First-principles data

Hf(SO4)2 (hafnium disulfate) (Pnma, no. 62) by r²SCAN => r2SCAN electronic dielectric constant 3.15
PdTe2 (palladium ditelluride) (Pa-3, no. 205) by LDA => B0 98 GPa; vs measured: PdTe2 (trigonal layered CdI2-type, P-3m1): bulk modulus 62.9 GPa (powder, 300 K, high-pressure XRD)
monoclinic CeTaO4 (P21/c) by r2SCAN+U => Ce atomic magnetic moment μ(Ce) 0.94 μ_B
AgTl2Cs3Br9 (P-3m1, no. 164) by r2SCAN+rVV10 => unscreened intraband plasma energy 2.02 eV, smallest principal Drude plasma energy ħω_p 1.72 eV, ħω of the lowest plasmon 18.81 eV, onset of interband transitions 0.78 eV, αs (opaque sample) 80 %, T_vis of a 10 nm film 71 %
TiRuSi (P-62m) by SCAN (remark: doubtful: the average over energy may be far from the value at the Fermi level itself, and can even change the other way) => density of electronic states g(E) within roughly 0.4 eV on either side of the Fermi level 0.616 states/eV per atom
HfLu2CaSe6 (C2/m, no. 12), neutral V(Se) defect by r²SCAN => change in total supercell magnetisation on introducing a vacancy 0.00 μ_B
AuLa2 (C2/m, no. 12) by r²SCAN => D(EF) with spin-orbit interaction 0.86 per eV per atom
BaAs (P-6m2, no. 187) by r2SCAN+rVV10 => electron effective mass for density of states calculations 0.33 m_e, effective density of states at the conduction band edge at 300 K 4.8e+18 cm⁻³, splitting between the lowest and second-lowest conduction bands 2.21 eV, effective mass of a hole (m*h) 1.0 m_e, DOS effective mass m*_DOS (holes) 3.2 m_e, VB effective density of states at 300 K 1.4e+20 cm⁻³
AsTe (Fm-3m, no. 225), As_Te–Te_As double antisite, charge: 0 by r2SCAN+rVV10 => total energy change on exchanging the positions of two nearby atoms 0.15 eV
cattierite (cobalt disulphide) by r²SCAN => phonon cut-off frequency ν_max 447 cm^-1, average phonon wavenumber 266 cm^-1, Debye characteristic temperature from the first moment of the phonon spectrum 510 K, maximum phonon gap 74 cm^-1, ZPE 49.5 meV/atom, specific heat capacity at constant volume cV (T = 298 K) 0.526 J g⁻¹ K⁻¹
SnTeSe (C2/m) by HSE06 => calculated band gap energy Eg of the free-standing monolayer 0.38 eV
HgZnTe2 (P3m1) by HSE06 => calculated energy gap 0.7 eV
InGaAlSb3 (Imm2), at 300 K by r2SCAN+rVV10 => size of cubic forces relative to harmonic forces in per cent for classical thermal motion 18, four-phonon scattering as a percentage of all scattering of heat-carrying phonons 18, percentage of κ_lat carried by phonon coherences 0.00
Cs2N2Te (R-3m) by r²SCAN => bandgap (r2SCAN, SOC not included) 1.54 eV
AlNSCl3 (P21/c) by r2SCAN+rVV10 => calculated smallest direct band-gap energy Eg,dir 2.79 eV
2D heterostructure Bi2Te3/MoS2 by r2SCAN+rVV10 => Eb 15.44 meV/Å^2, vertical distance between the layers 3.49 Å, interface dipole -0.084 eV
SnPt5Si (P4/mmm, no. 123) by r²SCAN => real relative permittivity (n² − k²) at 633 nm -2.8, optical dielectric constant (imaginary part, 633 nm) 29
3R-niobium(IV) sulfide by optPBE-vdW => C13 6.22 GPa, C33 39.10 GPa, C44 6.52 GPa, ν (Hill average) 0.283
GaTb3O6 (Cmc21, no. 36), at 600 K by r²SCAN => size of cubic forces relative to harmonic forces in per cent for classical thermal motion 23, four-phonon scattering as a percentage of all scattering of heat-carrying phonons 10, percentage of κ_lat carried by phonon coherences 18
2H-BaNiO3 (P63/mmc), interstitial H by r2SCAN with HSE06 band edges => unpaired electron number in the q = +1 state 0.00, unpaired electron number in the q = 0 state 1, unpaired electron number in the q = -1 state 2
Ba2HoTaO6 (barium holmium tantalate) (Fm-3m, no. 225) by r2SCAN shifted to the HSE06 gap => lowest photon energy with direct absorption coefficient α_dir ≥ 10 μm⁻¹ 5.52 eV, coefficient of direct absorption for 589 nm light 0.00 per μm, ideal solar cell efficiency η (thickness L = 0.5 μm, direct absorption) 0.0 %
WNaKCl6 (P-31c, no. 163) by r2SCAN+U+rVV10 => VB effective density of states at 300 K 2.1e+20 cm⁻³, separation of the two highest valence bands in the VBM spin channel 0.00 eV, energy spacing ΔE between the α- and β-spin valence-band tops 1.23 eV
Pt(110) (Fm-3m) grown on RhTe(10-10) (P63/mmc) by r2SCAN+rVV10 => interfacial work of separation 2.47 J/m², shortest nearest-neighbor distance across the interface 2.68 Å, contact potential difference (CPD) 0.613 eV
Mn2AgNaBr6 (R3, no. 146) by r2SCAN+U+rVV10 => magnetic moment per atom 0.0 μB per atom
Mn3Se2S4 (P3m1, no. 156) by r2SCAN+rVV10 => plasma energy 1.03 eV, √⟨v_F²⟩ 2.15 ×10⁵ m/s, ρ·λ 108 ×10⁻¹⁶ Ω m², minimum plasma energy ħω_p 1.00 eV, largest intraband plasma frequency 1.05 eV, ρλ product along the best axis 108 ×10⁻¹⁶ Ω m²
Hf5Y2La3N10 (C2/m, no. 12) by r2SCAN, for its lowest face => specific surface energy 1.10 J/m², work function Φ 1.63 eV
beta-tellurium(IV) oxide (Pbca, no. 61) by r2SCAN+rVV10 => electron occupation of the 5s subshell per tellurium atom 1.5, occupied Te 5s band centre relative to the VBM -8.86 eV, electron occupation of the 5p subshell per tellurium atom 1.9, occupied Te 5p band centre relative to the VBM -4.69 eV, electron occupation of the 2p subshell per oxygen atom 4.9, occupied O 2p band centre relative to the VBM -3.25 eV
AgCsF3 (110) (I4/mcm, no. 140), top layer a half-occupied layer of Cs, then F, from the bulk band edges by r²SCAN => surface ionisation energy 4.8 eV
In3Mg (I4/mmm, no. 139), on the lattice of TiIn3 by PBEsol => density of electronic states g(E) within roughly 0.2 eV on either side of the Fermi level 0.370 states/eV per atom, average electron speed at the Fermi level 13.55 10⁵ m/s
Pb3TlTe4 (Pm-3m, no. 221) by r²SCAN => magnetic moment per atom 0.0 μB per atom
Ba2ZnP6O28 (C2/c, no. 15) by r²SCAN => electron occupation of the 5p subshell per barium atom 6.0, occupied Ba 5p band centre relative to the VBM -9.86 eV, electron occupation of the 3d subshell per zinc atom 9.9, occupied Zn 3d band centre relative to the VBM -6.15 eV, electron occupation of the 3p subshell per phosphorus atom 1.2, occupied P 3p band centre relative to the VBM -5.65 eV
UTl3Cl7 (P1, no. 1) by r2SCAN+U => ⟨q_Bader⟩(Tl) 0.78 e, ⟨q_Bader⟩(U) 2.45 e, ⟨q_Bader⟩(Cl) -0.68 e